Compound	Symmetry	Case	Theory	Remark	Result	expt.
rhombohedral Pb2ZrTiO6	R3m	W_Ti	DD-RSH-CAM	-	no-phonon line energy for hole trapping by the defect in charge state +1 2.88 eV; reorganization energy for hole capture by the q = +1 defect 1.08 eV; average phonon energy ⟨ħω⟩ for hole trapping at a defect of charge +1 83 meV; classical barrier ΔEb for non-radiative hole capture in the +1 charge state 0.76 eV; luminescence band maximum for radiative capture of a hole by the defect with charge +1 1.81 eV; PL band width W(300 K) for hole capture by the +1 state 0.73 eV	-
CsK3Cu2P2	Pm	-	r2SCAN+rVV10 shifted to the HSE06 gap	-	589 nm refractive index along an indicatrix axis inclined at 30° to a 2.46; refractive index at 589 nm at 49° to the c axis 2.88; refractive index along the b axis at 589 nm 3.53	-
tetragonal MgCu2SnS4	I-42m	Ag_Cu, 12.5% Ag doping	BEEF-vdW	doubtful: the result may have an error that comes from the set-up or the analysis	calculated max. energy gap near EF 0.655 eV	undoped MgCu2SnS4 (I-42m): band gap = 1.6 eV
triclinic Bi7Ta3O18	P1	O_i	hybrid DFT (HSE06)	further charges may be stable	(0/−2) thermodynamic transition level above the valence band edge 1.31 eV; (0/−2) thermodynamic transition level below the conduction band edge 2.35 eV	-
CoRuIr2	P4/mmm	-	DFT (r2SCAN)	-	bulk modulus K 310 GPa	-
rhombohedral Na2ScPuO6	R-3	-	r2SCAN+U	-	mean Bader atomic volume of sodium 8.5 Å3; mean Bader atomic volume of scandium 8.4 Å3; mean Bader atomic volume of plutonium 12.9 Å3; mean Bader atomic volume of oxygen 14.8 Å3	-
tetragonal RbLaIn4I8	I-4	-	r2SCAN+rVV10	-	bulk modulus K 17 GPa	-
Zn5Te4Se	P3m1	-	r2SCAN+rVV10 shifted to the HSE06 gap	-	zero-frequency electronic refractive index 2.67; optical dielectric constant 7.14; real part of the complex refractive index at 589 nm 2.89; birefringence in the long-wavelength limit 0.036; Δn(589 nm) 0.063; threshold energy for direct absorption of 1 per micrometer 1.93 eV	-
monoclinic ZnMoO4	P2/c	Cu_Zn, 1 in every 4 substituted	r2SCAN+rVV10	-	calculated max. energy gap near EF 0.699 eV; calculated energy gap between occupied and unoccupied states 0.520 eV	undoped ZnMoO4 (wolframite, P2/c): band gap = 3.22 eV
monoclinic SnGe3Se4	Pm	-	r2SCAN and r2SCAN+rVV10	signs depend on the cell's orientation	Pockels coefficient r42 0.21 pm/V; Pockels coefficient r31 -0.12 pm/V; Pockels coefficient r23 0.04 pm/V; Pockels coefficient r21 -0.01 pm/V	-
Ni9Ga2As	P4/mmm	-	DFT (r2SCAN)	-	N(EF) 0.48 per eV per atom	-
trigonal Sr3Mn2RhO9	P-3m1	-	r2SCAN+U	-	real part of the dielectric constant at a wavelength of 633 nm 2.5; imaginary part of the dielectric function at 633 nm 7.3	-
monoclinic CeAcBeN3	P21/m	-	r2SCAN shifted to the HSE06 gap	-	calculated onset energy in excess of the band gap Eg 0.39 eV; threshold energy for direct absorption of 10 per micrometer 2.38 eV; absorption coefficient at 589 nm from direct transitions 2.7 per μm; photovoltaic efficiency limit of a 0.5 μm film from direct optical transitions 19.4 %	-
trigonal Rb2CrAgH6	P-3m1	-	DFT (r2SCAN)	-	zz component of the Rb electric-field-gradient tensor in its principal axis system 4.14 ×10²¹ V/m²; electric field gradient asymmetry η at the rubidium nucleus 0.00; size of the Rb NMR quadrupolar coupling CQ 13.4 MHz; max. NQR freq. (Rb) 6.68 MHz; zz component of the Cr electric-field-gradient tensor in its principal axis system -0.102 ×10²¹ V/m²; electric field gradient asymmetry η at the chromium nucleus 0.01	-
kesterite Ag2ZnSiSe4	-	-	DFT (r2SCAN)	-	implicit (volume expansion) part of the temperature derivative of the energy gap at room temperature -0.05 meV/K; band gap shift due to zero-point lattice expansion -13 meV; thermal expansion (TE) correction to the static-lattice bandgap at room temperature -21 meV	-
SnC	R3m	-	DFT (PBEsol)	-	average electron effective mass 0.09 m_e	-
tetragonal Zr2NiRhCu2In2	P-4m2	-	DFT (r2SCAN)	-	average partial charge on zirconium by Bader partitioning 1.54 e; average partial charge on nickel by Bader partitioning -0.90 e; average partial charge on rhodium by Bader partitioning -1.30 e; average partial charge on copper by Bader partitioning -0.50 e; average partial charge on indium by Bader partitioning 0.07 e	-
Y4InN2S	P-6m2	-	DFT (r2SCAN)	-	atomic volume 20 A^3/atom	-
P63/mmc Co(10-11) on Im-3m Ta(100)	-	-	r2SCAN+rVV10	-	ideal work of separation (W_sep) 4.32 J/m^2; shortest film–substrate distance 2.40 Å; interfacial contact potential 1.07 eV	-
Ba2HfSe2S2	I4/mmm	-	r2SCAN+SOC	The undoped crystal's own electrons and holes change the coefficient by 10 μV/K or more up to 10¹⁹ per cm³ at 900 K, and the second set's often at heavier doping and lower temperature too. Those values hang on the gap, and on giving electrons and holes the same relaxation time. r2SCAN usually makes a gap too narrow. HSE06 gives these bands a gap of 1.27 eV	relaxation-time-normalized electrical conductivity of the undoped crystal parallel to the a axis at 600 K 0.0025 ×10¹⁸ per Ω m s; relaxation-time-normalized electrical conductivity of the undoped crystal parallel to the a axis at 900 K 0.083 ×10¹⁸ per Ω m s; intrinsic c-axis conductivity normalised by the relaxation time τ at 600 K 0.00073 ×10¹⁸ per Ω m s; intrinsic c-axis conductivity normalised by the relaxation time τ at 900 K 0.017 ×10¹⁸ per Ω m s	-
orthorhombic SmAuAs2	Pnma	-	DFT (r2SCAN)	-	C_abs/V of a small sphere in water (400–700 nm) 11 μm²/μm³; C_abs/V of a small sphere in water (700–1350 nm) 3.4 μm²/μm³	-
rock-salt CoO	Fm-3m	+1.6% biaxial strain in the (110) plane, other dimensions held	LAK	not the ground state	density of electronic states g(E) within roughly 0.2 eV on either side of the Fermi level 1.813 states/eV per atom; average band velocity magnitude at EF 0.854 10⁵ m/s; spin polarization near the Fermi level -100 %; largest local spin magnetic moment μ_spin 2.706 Bohr magnetons	unstrained CoO (Fm-3m): ordered moment = 3.8 μB (for Co, bulk)
tetragonal Mg2Rh4InGe	P4/mmm	-	DFT (r2SCAN)	-	average partial charge on magnesium by Bader partitioning 1.61 e; average partial charge on rhodium by Bader partitioning -0.99 e; average partial charge on indium by Bader partitioning 0.48 e; average partial charge on germanium by Bader partitioning 0.25 e	-
orthorhombic HoIrSi	Pnma	-	DFT (r2SCAN)	-	ΔHf -1.2 eV atom⁻¹	-
hexagonal MnPtGa	-	-	DFT (r2SCAN)	-	atomic volume 15 A^3/atom	volume = 15.08 Å³/atom (diffraction)
LaPt2Ge2	P4/nmm	-	DFT (r2SCAN)	-	hyperbolic bandwidth 0.00 eV; absorptive part ε2 of the interband dielectric function averaged from 800 to 2500 nm 33	-
tetragonal SrPd2Si2(100) surface	I4/mmm	6.4 Å slab	DFT (r2SCAN)	-	mean nearest-neighbor separation 2.569 Å; film thickness (nucleus to nucleus) 4.637 Å; minimum atomic pair distance r_min 2.365 Å	-
trigonal Nb2CSe2	P-3m1	-	r2SCAN+rVV10	-	C11 257 GPa; C12 50.8 GPa; C13 20.2 GPa; C33 71.5 GPa; C44 22.4 GPa	-
orthorhombic V12InAl3	Pmmm	-	DFT (r2SCAN)	-	atomic volume 15 A^3/atom	-
hexagonal Sr(0001) on cubic MgO(100)	-	-	r2SCAN+rVV10	-	shortest film–substrate distance 3.06 Å	-
orthorhombic Ba2PtGe	Amm2	-	DFT (r2SCAN)	-	N(EF) with SOC 0.42 per eV per atom	-
baddeleyite (ZrO2)	-	nearest-neighbor Cl_O–O_i pair	hybrid DFT (HSE06)	Cl_O–O_i(+5) has rearranged away from the named sites; the host may rearrange around Cl_O–O_i(+5); Cl_O–O_i(+5) may not be converged	metastable (+5/+4) thermodynamic transition level above the valence band edge 0.79 eV; metastable (+5/+4) thermodynamic transition level below the conduction band edge 4.42 eV	-